First-principles data

Q: What does DFT (r2SCAN) give for rhombohedral Be6Mo2C5 in R-3m?
A: The enthalpy of formation is -0.2 eV per atom.

Q: What does hybrid DFT (HSE06) give for monoclinic B5N2P2As in Cm?
A: The enthalpy of formation is -0.3 eV per atom.

Task: estimate the DFT (r2SCAN) result for hexagonal Hg2CaBaGe2 in P-6m2 (superlattice with a 2 + 2 repeat).
Answer: enthalpy of formation -0.6 eV per atom

Q: What does DFT (r2SCAN) give for rhombohedral HfSc2N2 in R-3m?
A: The enthalpy of formation is -1.7 eV per atom.

Task: estimate the DFT (r2SCAN) result for monoclinic MoCaSr2O6 in P21/c.
Answer: enthalpy of formation -2.9 eV per atom

Task: estimate the DFT (r2SCAN) result for trigonal Zr2MgH6 in P-3m1.
Answer: enthalpy of formation -0.5 eV per atom

Task: estimate the DFT-PBEsol result for triclinic Zn2HgMgTe2Se2 in P1.
Answer: enthalpy of formation -0.5 eV per atom

Q: What does DFT (r2SCAN) give for the random-alloy phase of Ir0.75Ti0.25O2 in P42/mnm?
A: The enthalpy of formation is -1.5 eV per atom.

Q: What does DFT (r2SCAN) give for hexagonal AlYSi in P-6m2?
A: The enthalpy of formation is -0.7 eV per atom.

Q: What does DFT (r2SCAN) give for monoclinic GaPd8Ge2 in C2/m?
A: The enthalpy of formation is -0.5 eV per atom.

Task: estimate the DFT (r2SCAN) result for IrRhP2S2 in P21.
Answer: enthalpy of formation -0.9 eV per atom

Task: estimate the vdW-DF2 result for B2 AuCs.
Answer: enthalpy of formation -0.8 eV per atom

Q: What does DFT (r2SCAN) give for tetragonal LaCa14Ba in P4/mmm?
A: The enthalpy of formation is 0.0 eV per atom.

Task: estimate the HSE06+D3 result for monoclinic KBNH5 in P21/c.
Answer: enthalpy of formation -0.4 eV per atom

Task: estimate the DFT (r2SCAN) result for monoclinic La2Ge2Si in C2/m.
Answer: enthalpy of formation -0.8 eV per atom

Q: What does DFT (r2SCAN) give for tetragonal ordered In0.125Ga0.75Al0.125 in P4/mmm?
A: The enthalpy of formation is 0.1 eV per atom.

Task: estimate the DFT (r2SCAN) result for hexagonal Sc5Si3 in P63/mcm.
Answer: enthalpy of formation -0.8 eV per atom
In experiments on Sc5Si3 (P63/mcm), the formation enthalpy is -719.1 kJ/mol (solute-solvent drop calorimetry at 1473 K).

Task: estimate the DFT (r2SCAN) result for orthorhombic Zn8Ag4Mg in Pmm2.
Answer: enthalpy of formation 0.0 eV per atom

Q: What does DFT (r2SCAN) give for rhombohedral MgY3Ca3S8 in R-3m?
A: The enthalpy of formation is -2.3 eV per atom.

Q: What does DFT (r2SCAN) give for orthorhombic PdZrSc in Cmcm?
A: The enthalpy of formation is -0.5 eV per atom.

Task: estimate the DFT (r2SCAN) result for monoclinic MgCuF5 in C2/c.
Answer: enthalpy of formation -2.5 eV per atom

Task: estimate the DFT (r2SCAN) result for tetragonal Mg5Si in P4/nmm.
Answer: enthalpy of formation -0.1 eV per atom

Q: What does DFT (r2SCAN) give for tetragonal InPd2Mg2Sc5 in P4/mbm?
A: The enthalpy of formation is -0.5 eV per atom.

Task: estimate the r2SCAN+D3(BJ) result for monoclinic Nb3CuO8 in C2/c.
Answer: enthalpy of formation -2.6 eV per atom

Task: estimate the DFT (r2SCAN) result for MgPt2Al in Fm-3m.
Answer: enthalpy of formation -1.0 eV per atom

Q: What does DFT (r2SCAN) give for Ag3BiO3 in I41?
A: The enthalpy of formation is -0.6 eV per atom.

Q: What does DFT (r2SCAN) give for tetragonal Na3PS4?
A: The enthalpy of formation is -1.1 eV per atom.

Task: estimate the DFT (r2SCAN) result for monoclinic B2CO in Pm.
Answer: enthalpy of formation -1.0 eV per atom

Task: estimate the DFT (r2SCAN) result for pavonite (Bi3AgS5).
Answer: enthalpy of formation -0.4 eV per atom
As measured, it has a formation enthalpy of -323.4 kJ/mol (298 K, EMF).

Task: estimate the DFT-PBEsol result for AuCu3-type Tl3Tb (remark: not the ground state).
Answer: enthalpy of formation -0.3 eV per atom
In the lab, it shows a formation enthalpy of -34.08 kcal/mol (AuCu3 type, 298 K, DTA).

Task: estimate the rev-vdW-DF2 result for monoclinic Al2GaS3 in C2/m.
Answer: enthalpy of formation -0.9 eV per atom

Task: estimate the DFT (r2SCAN) result for Zr3FeB4 in Pmmm (no spin).
Answer: enthalpy of formation -0.7 eV per atom